Within DFT (r2SCAN), tetragonal PbS2 (I4/mcm, tetragonal) is found to have a V/N of 23.8 A^3/atom.
Within DFT (r2SCAN), orthorhombic PtHf6C4 (Cmcm, orthorhombic) is found to have a V/N of 14.6 A^3/atom.
Within TM, AlB2-type ZrB2 is found to have a V/N of 10.1 A^3/atom. As measured, it has a volume of 10.18 Å³/atom (diffraction).
Within PET-OMat-S (machine-learned potential), orthorhombic Ag2Ba2PAs (Amm2, orthorhombic) is found to have a V/N of 27.6 A^3/atom.
trigonal SnMnMgF6 (P312, trigonal) was studied in r2SCAN+U, where its V/N equals 14.3 A^3/atom.
Within SevenNet-0 (machine-learned potential), tetragonal NiPdZrSi2 (I-4m2, tetragonal) is found to have a V/N of 15.0 A^3/atom.
orthorhombic SrPbO3 (Pnma) was studied in vdW-DF2, where its V/N equals 16.3 A^3/atom. In experiments on SrPbO3 (Pnma), the volume is 14.54 Å³/atom (diffraction).
tetragonal Co2NbMoSi4 (P-4m2, tetragonal) was studied in DFT (PBEsol), where its V/N equals 12.7 A^3/atom.
Within r2SCAN+rVV10, Re2O4Cl5 (P1) is found to have a V/N of 21.6 A^3/atom. In experiments on Re2O4Cl5 (P1), the volume is 22.82 Å³/atom (diffraction).
Within r2SCAN+SOC, fluorite-type Sn2Pt (-1% biaxial strain in the (111) plane) is found to have a V/N of 22.5 A^3/atom. In experiments on unstrained Sn2Pt (Fm-3m), the volume is 22.19 Å³/atom (diffraction).
rhombohedral VK3Br6 (R-3c, rhombohedral) was studied in r2SCAN+U+rVV10, where its V/N equals 31.9 A^3/atom.
Within DFT (r2SCAN), Nb3Ru4Ge (R-3m) is found to have a V/N of 15.2 A^3/atom.
Within DFT (r2SCAN), orthorhombic IrRhHf2 (Pmmn, orthorhombic) is found to have a V/N of 17.3 A^3/atom.
orthorhombic BeSiN2 was studied in PET-OMat-S (machine-learned potential), where its V/N equals 8.5 A^3/atom. Experiment gives it a volume of 8.36 Å³/atom (diffraction).
tetragonal Al2AuPt2Ru (P-4m2, tetragonal) was studied in DFT (r2SCAN), where its V/N equals 17.5 A^3/atom.
Within DFT (r2SCAN), Fe3Co3Ni2 (Pmmm) is found to have a V/N of 11.2 A^3/atom.
cubic Al4Ni4Ca3 (I-43m, cubic) was studied in DFT (r2SCAN), where its V/N equals 18.2 A^3/atom.
A15 Ti3Ir (Pm-3n) (+0.75% uniaxial strain along [110]) was studied in hybrid DFT (HSE06), where its V/N equals 15.5 A^3/atom. Measurements on unstrained Ti3Ir (Pm-3n) find a volume of 15.64 Å³/atom (diffraction).
Within DFT (r2SCAN), monoclinic LiSnCO7P (P21/m, monoclinic) is found to have a V/N of 12.6 A^3/atom.
ScHf5Si4 (Amm2) was studied in DFT (r2SCAN), where its V/N equals 18.1 A^3/atom.
α-Ti was studied in DFT (r2SCAN), where its V/N equals 17.3 A^3/atom. Experiment gives it a volume of 17.64 Å³/atom (diffraction).
Within r2SCAN+rVV10, a disordered solid solution of TiS0.515Te1.485 (P-3m1, trigonal) is found to have a V/N of 25.8 A^3/atom.
Within DFT (LDA), tetragonal SnAlAg2Co4 (P4/mmm, tetragonal) (1 + 1 superlattice) (remark: doubtful) is found to have a V/N of 12.8 A^3/atom.
Within vdW-DF3-opt2, HgTe (F-43m) is found to have a V/N of 35.9 A^3/atom. When it is measured, the volume is 33.85 Å³/atom (diffraction).
KBa3RhO6 (R-3c) was studied in DFT (r2SCAN), where its V/N equals 16.8 A^3/atom.
trigonal CeAg2K3Cl9 (P-3m1, trigonal) was studied in r2SCAN+rVV10, where its V/N equals 29.4 A^3/atom.
monoclinic SnInSr2N (P21/m, monoclinic) was studied in r2SCAN+rVV10, where its V/N equals 27.1 A^3/atom.
hexagonal AlGaZn2Ti2 (P-6m2, hexagonal) was studied in DFT (r2SCAN), where its V/N equals 15.2 A^3/atom.
KV2O4(IO3)3 (Ima2) was studied in AM05, where its V/N equals 15.1 A^3/atom. In the lab, it shows a volume of 15.30 Å³/atom (293 K, diffraction).
tetragonal Sn4AlAu3Sr2 (P-4m2, tetragonal) was studied in DFT (r2SCAN), where its V/N equals 24.9 A^3/atom.
triclinic C12H13N3O4S (P-1, triclinic) was studied in r2SCAN+rVV10, where its V/N equals 9.5 A^3/atom.
Within hybrid DFT (HSE06), rhombohedral Al2SrAs2O7 (R32, rhombohedral) is found to have a V/N of 15.5 A^3/atom.